Crystal & Space group & System & expt. & Functional & Volume [Å³ per atom] \\
\hline
KTP-type AsKO₅Sn & - & - & - & r2SCAN & 15.6 \\
Hf2Cr3Mn & R-3m & - & - & AM05 & 14.0 \\
BaGaPdZn & #160 & - & - & r2SCAN & 24.6 \\
Al₅Mo & #167 & - & volume 15.47 Å³/atom (diffraction) & r2SCAN & 15.2 \\
O₁₂Pb₅Sn₃ & #1 & under biaxial strain of +0.5% in the (001) plane & - & MACE-MPA-0 (machine-learned potential) & 15.7 \\
Ba₃NiO₉Sb₂ & #164 & - & Ba3NiO9Sb2 (P63mc): volume 14.15 Å³/atom (diffraction) & r2SCAN & 13.6 \\
Pd6Au2CdAg3 & I4mm & - & - & r2SCAN & 16.2 \\
neptunium tribromide (NpBr₃) & #176 & under biaxial strain of +2.4% in the (0001) plane & unstrained NpBr3 (P63/m): volume 29.73 Å³/atom (diffraction) & LDA+U & 28.9 \\
K₃O₈PuV₂ & #12 & - & - & r2SCAN+U & 16.8 \\
O₁₂Ti₃W₂ & #12 & - & - & r2SCAN+U & 12.6 \\
uranium trisilicide (USi₃) & #221 & under biaxial strain of +1.5% in the (001) plane & unstrained USi3 (Pm-3m): volume 16.44 Å³/atom (diffraction) & PET-OMat-S (machine-learned potential) & 16.5 \\
Ta2SiO7 & P2/c & - & - & r2SCAN+rVV10 & 11.9 \\
K2PtCl6 & I4/m & - & K2PtCl6 (Fm-3m): volume 25.28 Å³/atom (120 K, diffraction) & r2SCAN+rVV10 & 25.1 \\
H₆SrTi₂ & #62 & - & - & r2SCAN & 9.6 \\
PdRuSi & #216 & - & - & r2SCAN & 14.8 \\
lithium aluminum molybdate (LiAlMo₂O₈) & #2 & - & volume 12.83 Å³/atom (diffraction) & r2SCAN & 12.5 \\
In2Al5GaTe4S4 & Cm & +3.6% biaxial strain in the (100) plane & - & r2SCAN+D3(BJ) & 28.1 \\
LaPO4 & Cmcm & - & LaPO4 (P21/c): volume 12.79 Å³/atom (diffraction) & r2SCAN & 14.0 \\
C₃La₂W₂ & #12 & - & - & WC & 17.1 \\
GaIn₄N₅ & #82 & under biaxial strain of +1.2% in the (001) plane & - & r2SCAN & 14.8 \\
PdRh₄V₅ & #123 & - & - & r2SCAN & 13.6 \\
Y3Pt5 & Cmmm & - & - & r2SCAN & 19.4 \\
Hf3C2O & C2/m & - & - & r2SCAN & 12.3 \\
B₄TaV & #191 & - & - & r2SCAN & 8.4 \\
Hg3As2I2 & C2/m & at 3 GPa & - & r2SCAN+D3(BJ)+SOC & 28.1 \\
CoNi₅ & #10 & - & - & r2SCAN & 10.6 \\
MnRu3Si4 & R3 & - & - & PBEsol & 12.5 \\
C15 HfW₂ & - & - & volume 18.28 Å³/atom (diffraction) & PET-OMat-S (machine-learned potential) & 18.4 \\
Au₂Hf₃Nb₃ & #155 & - & - & HSE06 & 18.9 \\
Ca₃In₄Pd₄ & #71 & - & - & r2SCAN & 22.4 \\
ZnCdAs4 & P2221 & 2 + 2 superlattice & - & PBEsol & 22.7 \\
NdO₂PrSb₂Zn₂ & #99 & - & - & r2SCAN & 21.0 \\